Crystal  Symmetry  System  expt.  Theory  Remark  Result
Nb3SnB2  P6_3/mmc  -  -  DFT (r2SCAN)  -  avg. Bader vol. (Nb) 13.8 Å³; avg. Bader vol. (Sn) 24.1 Å³; avg. Bader vol. (B) 12.3 Å³
Si2ON2  Cmc2_1  substitutional La on the Si site (La_Si)  -  DD-RSH-CAM  -  no-phonon line energy for electron trapping by the defect in charge state 0 4.96 eV; mean phonon energy Eph for capture of an electron by the 0 charge state 85 meV; luminescence band width at 300 K for capture of an electron by the defect with charge 0 0.89 eV
HoRu2SiC  Cmcm  -  -  DFT (r2SCAN)  metallic, and in good metals electrons carry most of the heat  electronic thermal conductivity at 300 K from the Wiedemann–Franz law (PBEsol) 20 W m⁻¹ K⁻¹; Pugh's ratio B/G 2.39; longitudinal sound velocity vL 5.83 km s⁻¹; transverse wave speed cT 3.02 km s⁻¹; average sound speed v_avg 3.38 km s⁻¹; Debye characteristic temperature 410 K; amorphous limit of the lattice thermal conductivity 1.1 W m⁻¹ K⁻¹
Cs3CdBr5  I4/mcm  -  -  r2SCAN+rVV10  -  me* (DOS) 0.49 m_0; CB effective density of states at 300 K 8.6e+18 cm^-3; energy difference between the first and second conduction bands 0.78 eV; hole effective mass 5.1 m_0; density of states effective mass of holes 15 m_0; effective density of states in the valence band at 300 K 1.4e+21 cm^-3
luzonite Cu3AsS4  -  under an applied pressure of 3 GPa  Cu3AsS4 (I-42m) at ambient pressure: band gap 1.2 eV  hybrid DFT (HSE06)  -  calculated band gap 0.86 eV
BaSrZnGa  R3m  -  -  r2SCAN+rVV10  -  interband contribution to ε2 at 0.5 eV 44; interband contribution to ε2 at 0.75 eV 40; interband contribution to ε2 at 1 eV 27; interband contribution to ε2 at 1.25 eV 27; interband contribution to ε2 at 1.5 eV 19; interband contribution to ε2 at 2 eV 11
C10H10Cl4MnN2  C2/c  -  -  r2SCAN+rVV10  -  effective mass of electrons 11.00 m_0
Ca3LaAg2  Pmc21  -  -  DFT (r2SCAN)  -  Ca 3d projected DOS at the Fermi level (states/eV per Ca atom) 0.71; La 5d projected DOS at the Fermi level (states/eV per La atom) 1.99; La 4f projected DOS at the Fermi level (states/eV per La atom) 0.13; Ag 4d projected DOS at the Fermi level (states/eV per Ag atom) 0.041
Fe3Sb2  C2/m  -  -  r2SCAN+rVV10  the magnetic order is undecided  largest atom-resolved magnetic moment 2.80 Bohr magnetons; magnetization 0.94 T; Fermi-level spin polarization magnitude 48 %; ferromagnetic stabilization energy relative to the lowest competing magnetic order 0.0 meV per magnetic atom
La3Rh2Sb3  R-3m  (01-15) surface  -  DFT (r2SCAN)  -  electron work function 3.03 eV
ErSb(100)/Y2SiO5(10-1) interface  -  -  -  r2SCAN+rVV10 with HSE06 band edges  this method failed a lab check: a barrier's change between two metals on one substrate; 4f levels left out  electron Schottky barrier 1.87 eV; hole Schottky barrier 4.69 eV
Sr2Ta2O7  Cmc2_1  hole-type charge carriers  -  r2SCAN+SOC  -  S at carrier concentration 1e+18 cm⁻³ and T = 900 K 822 uV/K; S at carrier concentration 1e+19 cm⁻³ and T = 900 K 624 uV/K; S at carrier concentration 1e+20 cm⁻³ and T = 900 K 426 uV/K; S at carrier concentration 1e+21 cm⁻³ and T = 900 K 231 uV/K
YH2(110) on top of SnWO4(010)  -  -  -  r2SCAN+rVV10  -  shortest distance across the interface 2.01 Å; interface dipole Δ -2.02 eV
YSi(111) on top of TeO2(101)  -  -  -  r2SCAN+rVV10  this method failed a lab check: work of separation  work of separation (WoS) 2.15 J m⁻²
BaSb2O6  Fddd  -  -  DFT (r2SCAN)  -  average net Bader charge per Ba atom 1.70 e; average net Bader charge per Sb atom 3.02 e; average net Bader charge per O atom -1.29 e
Rb4Au2ICl  P2/m  -  -  r2SCAN+rVV10  -  dNN(Rb–Cl) 3.37 Å; dNN(Rb–Au) 3.38 Å; dNN(Rb–I) 3.53 Å
CaTiV(PO4)3  Cc  -  -  r2SCAN+U  -  effective mass of electrons 22.00 m_0
Ba4Zn2Sb3P  Cm  -  -  DFT-LDA  -  calculated band gap 0.42 eV
AlB2N3  P3m1  under an applied pressure of 2.5 GPa  -  DFT (r2SCAN)  -  softest optical mode frequency at q = 0 (negative if unstable) 246.8 cm^-1; Tr(κL)/3 at 300 K 118.6 W m⁻¹ K⁻¹; 300 K lattice thermal conductivity (LTC) transverse to the c axis 131.7 W m⁻¹ K⁻¹; lattice thermal conductivity (κxx + κyy + κzz)/3 at 300 K with one isotope per element 126.9 W m⁻¹ K⁻¹
Ba3FeO4  R-3c  -  -  r2SCAN+U  -  pressure coefficient of the band gap dE_g/dP 3.1 meV/GPa; calculated band gap volume deformation potential -0.23 eV; calculated hydrostatic deformation potential of the lowest direct gap (dE/d ln V) -0.40 eV; logarithmic volume derivative of the magnetic moment 0.10; bulk modulus −V(∂P/∂V) 74.7 GPa
HgZnSe2  I-42d  -  -  r2SCAN+rVV10  -  Hg root mean square displacement (1D RMSD) at 298 K 0.174 Å; Zn root mean square displacement (1D RMSD) at 298 K 0.129 Å; Se root mean square displacement (1D RMSD) at 298 K 0.121 Å
rock-salt KF  -  -  bulk modulus 31.8 GPa (cubic, single crystal, 295 K, derived from single-crystal elastic constants)  revPBE  -  bulk modulus B0 23 GPa
MgAg4  C2/m  -  -  DFT (r2SCAN)  -  spectral reflectance R(λ) at 450 nm 71 %; spectral reflectance R(λ) at 550 nm 88 %; spectral reflectance R(λ) at 633 nm 94 %; spectral reflectance R(λ) at 650 nm 94 %
antiperovskite Lu3AlC  Pm-3m  on the lattice of Lu3TlC  -  SCAN  -  density of states within about 0.2 eV of the Fermi energy 0.136 states/eV per atom